First-principles data

Bi₃SbS₆ (#11) / r2SCAN+rVV10 / computed bandgap energy: 1.48 eV
FeRhIr₄ (#38) / PBEsol / net magnetic moment μ: 0.39 μB per atom
Sr₆Si₅N₂ (#59) / r2SCAN / PDOS(EF) of strontium 4d orbitals per eV per atom of Sr: 0.14 / PDOS(EF) of silicon 3p orbitals per eV per atom of Si: 0.14 / PDOS(EF) of nitrogen 2p orbitals per eV per atom of N: 0.048
vacancy-ordered double perovskite cesium hexachlorotellurate(IV), (111) surface, outermost layer CsCl₃, subsurface Te / r2SCAN+rVV10 / average surface stress (fxx + fyy)/2 (positive in tension): 0.0 N/m
vysotskite (palladium monosulfide) (#84), S 2p3/2 core level / HSE06 / core-electron binding energy (CEBE) measured from the VB top: 160.62 eV
ScI3 (R-3), sheet, 3 layers / HISS / computed bandgap energy: 3.70 eV
monolayer PdSe2 on Pb(111) / r2SCAN+rVV10 / unrelaxed work of adhesion: 0.474 J/m^2 / out-of-plane spacing between the 2D layer and the electrode: 2.93 Å / contact work function: 3.90 eV / vacuum-level shift ΔE_vac upon sheet adsorption: 0.594 eV
SrTiSi2O7 (Cmcm), neutral O vacancy, site 4a at 0 0 0, O-rich / r2SCAN / defect formation enthalpy ΔHf: 5.16 eV
Hf₃Ni₇(011̄) (#2), no spin / r2SCAN / surface energy γ: 2.35 J/m^2
VRuIrGa (F-43m) / r2SCAN / DOS(EF) (with SOC): 0.69 per eV per atom
La₂AgSn₂ (#12) / r2SCAN / ΔEf: -0.77 eV atom⁻¹
BaSrY₂Se₆ (#8) / MACE-MPA-0+D3(BJ) (machine-learned potential) (remark: doubtful: it relaxed to a cell whose proportions differ from the given one's by over 8%) / wavenumber of the lowest-lying optical phonon at the Brillouin zone centre (negative if imaginary): 36.39 cm-1
C₂HgN₂S₂ (#12), at 1 GPa / optPBE-vdW / wavenumber of the lowest-lying optical phonon at the Brillouin zone centre (negative if imaginary): 33.30 cm-1
CsCl-type MnHg (#221) / r2SCAN / D(EF): 0.46 per eV per atom
SmScO3 (Pnma) / HSE06 (remark: 4f levels left out) / computed smallest direct gap: 6.26 eV / computed fundamental gap including spin–orbit effects: 6.25 eV [experiment: SmScO3 (Pnma): optical gap = 5.55 eV (from extrapolating the direct absorption edge, at an unstated temperature, by spectroscopic ellipsometry, on a film), band gap = 5.55 eV (film, ellipsometry)]
Zn4GaAl (P-6m2) / r2SCAN / mass per unit volume: 6.39 g/cm³ / energy relative to competing phases: 90 meV per atom / E_coh: 1.96 eV atom⁻¹ / electronic density of states at the Fermi level N(EF): 0.35 per eV per atom
CaNiGe2O6 (C2/c) / r2SCAN+U and HSE06 / wavenumber ν̃ of the most intense IR line: 764 cm-1 / intensity of the strongest infrared line: 958 km/mol / sum of infrared (IR) band intensities: 5769 km/mol / highest polar longitudinal optical phonon frequency: 877 cm-1
Pb2STe (R-3m), at 2 GPa / HSE06 / computed minimum direct band gap: 0.861 eV
Fe₈Ge (#139) / PBEsol+DMFT at 600 K with a fixed double counting, paramagnetic / Eg (DMFT, paramagnetic): 0.0 eV / DMFT mass enhancement 1/Z: 4.16 / γ per formula unit (DMFT): 228.6 mJ/(mol K²) / largest DMFT instantaneous on-site magnetic moment (z component): 2.37 Bohr magnetons / largest persistent on-site moment along one axis in the paramagnetic DMFT solution: 1.79 Bohr magnetons
NaTlTeF6 (P-31c) / HSE06 / computed bandgap energy: 4.77 eV
amorphous InGaZnO₄, Tl_In, mean over sites / HSE06 (remark: this method failed its lab check; a learned potential made the glass) / Hubbard correlation energy U_eff of the center with charge -1: -0.52 eV
Hf₂Pt₂AlSb (#122) / r2SCAN shifted to the HSE06 gap / computed optical absorption onset relative to Eg: 0.34 eV / photon energy at which the direct absorption coefficient reaches 10 μm⁻¹: 2.18 eV / α_direct at λ = 589 nm: 7.0 per μm / maximum theoretical PV efficiency for a 0.5-micrometer-thick absorber (direct absorption only): 22.0 %
ordered CdSe₀.₅S₀.₅ (#156) / a model fitted to full electron-phonon transport (PBEsol, on bands fitted to HSE06's) / peak directionally averaged thermoelectric power factor for electrons, predicted by a model fit to full matrix elements: 4.7 μW/(cm K²)
ZrRhIn (#189) / anisotropic Eliashberg theory in r2SCAN / superconducting transition temperature from anisotropic Eliashberg theory with the r2SCAN functional: 6.4 K